Calculated properties

crystal & space group & functional & result & measured \\
\hline
HInO$_2$ & Pmn2$_1$ & HSE06+D3(BJ) & calculated widest band gap in the vicinity of the Fermi level 3.541 eV; calculated HOMO-LUMO gap 3.541 eV & optical gap 3.7 eV (at an unstated temperature, by diffuse reflectance, on a powder) \\
Se$_2$Cl$_2$ & P2$_1$/c & r²SCAN+D4 & calculated bandgap energy 2.30 eV & - \\